In4Sb3Se (I-42m) by PBEsol + SOC -> electron-phonon resistivity at 300 K 53 uOhm cm
magnesite (MgCO3) (R-3c) by LAK -> ΔE_f -2.2 eV/atom [experiment: formation enthalpy = -266 kcal/mol (298 K)]
MgZn2WN4 (I-42m) by HSE06 -> electronic part of the relative permittivity (ε_el) 5.48, refractive index 2.34, Δn 0.129, normal-incidence reflectivity from ε_∞ 0.161, optical polarizability 14.2 Å³ per formula unit
TaMn12 (Fmm2) by r2SCAN -> magnetic moment per atom 0.2 Bohr magnetons per atom
Pt3Au (P-6m2) by r2SCAN -> volume 16 Å^3/atom
SrMg6Al2 (P4/mmm) by LDA -> density of states within about 0.2 eV of the Fermi energy 0.418 states/eV per atom
Rb2LaNpO6 (Fm-3m) by r2SCAN -> maximum oxygen nuclear quadrupole resonance (NQR) frequency 0.576 MHz
Ir2Si (Fm-3m) by PET-OMat-S (machine-learned potential) -> B_0 254 GPa
FeTe2O5Br (P2_1/c) by HSE06 -> computed VBM–CBM gap 2.9 eV
CaY4Rh5 (P4/mmm) by r2SCAN -> principal component of the electric field gradient at the calcium site -0.32 ×10²¹ V/m², calcium electric field gradient (EFG) asymmetry parameter 0.00, Ca quadrupolar coupling constant C_Q (absolute value) 0.315 MHz, maximum calcium nuclear quadrupole resonance (NQR) frequency 0.067 MHz
AgCu2BiF8 (I-4), neutral Ag-on-Cu antisite (site 2 of 2), 24-atom cell by HSEsol -> computed energy separation between the highest filled and lowest empty states 0.854 eV, total spin magnetic moment of the cell 4 μ_B, largest single-site spin moment (m_max) 0.822 μ_B
La2Ag2In (Cmmm) by r2SCAN -> interband ε_2 at 0.5 eV 81, interband ε_2 at 0.75 eV 60, interband ε_2 at 1 eV 33, interband ε_2 at 1.25 eV 19, interband ε_2 at 1.5 eV 17, interband ε_2 at 2 eV 17
W(110) on TaN-ended TaN(0001) (ε-TaN structure) by r2SCAN+rVV10 -> interface separation energy 4.01 J/m^2, adhesion work (no more than twice the surface energy of the metal) 4.01 J/m^2, contact angle 88.6 degrees, separation between the metal and substrate slabs 1.89 Å
NaAt·2H2O (P-1) by r2SCAN+rVV10 -> [101] hole mass 1.4 m₀, hole effective mass along a direction 22° from [011] 17 m₀, hole effective mass along a direction 26° from [10−1] 48 m₀
Rb3AcF7 (Cm) by HSE06 -> magnitude of the largest F magnetic moment within atomic spheres 0.24 μ_B
CaPt3P (P4/nmm) by PBEsol + SOC -> ρ (I ∥ a) at 300 K 84 uOhm cm, resistivity parallel to c at 300 K 50 uOhm cm
a-Ni–Al–Ta (63 at.% Ni, 29 at.% Al and 8 at.% Ta) by r2SCAN (remark: a learned potential made the glass; some cells are partly ordered; this method failed its lab check) -> total thermal conductivity k (600 K) 11.5 W/mK
ordered Sr0.75Ca0.25Zn (P4/mmm) by r2SCAN -> real part of the dielectric constant at a wavelength of 633 nm -6.4, ε_2 at 633 nm 11
Ag3ZrCl8 (C222) by HSE06 -> magnitude of the largest Ag magnetic moment within atomic spheres 0.15 μ_B, magnitude of the largest Cl magnetic moment within atomic spheres 0.14 μ_B
orthorhombic TmFeO3 by r2SCAN -> antiferromagnetic ordering temperature in the absence of 4f moments 608 K, T_MF (4f moments excluded) 830 K, Weiss temperature neglecting the 4f magnetic moments -778 K, magnon energy bandwidth 95 meV, maximum magnon velocity 33 km s⁻¹ [experiment: highest magnon energy = 60 meV (roughly, at 7 K, by inelastic neutron scattering, on a single crystal)]
Ca3SnI8 (R-3m) by r2SCAN+rVV10 -> E_above_hull 2 meV atom⁻¹, cohesive energy E_c 3.33 eV/atom, D_calc 4.27 g/cm^3, SOC-corrected formation energy -1.497 eV/atom
HgAsP (R3m) by r2SCAN+rVV10 -> per-axis rms displacement of Hg atoms from equilibrium at 298 K 0.261 Å, per-axis rms displacement of As atoms from equilibrium at 298 K 0.132 Å, per-axis rms displacement of P atoms from equilibrium at 298 K 0.133 Å
C14H4N2O8Pb2 (C2/c) by r2SCAN+rVV10 -> average atomic basin volume of lead from Bader analysis 24.1 Å^3, average atomic basin volume of carbon from Bader analysis 8.5 Å^3, average atomic basin volume of oxygen from Bader analysis 16.1 Å^3, average atomic basin volume of nitrogen from Bader analysis 12.8 Å^3, average atomic basin volume of hydrogen from Bader analysis 5.0 Å^3
rhombohedral MgPSe3 (0001)/rhombohedral LaAlO3 (0001) heterojunction by r2SCAN+rVV10 with HSE06 band edges -> hole barrier from the film into the substrate 0.61 eV, electron barrier from the substrate into the film -1.63 eV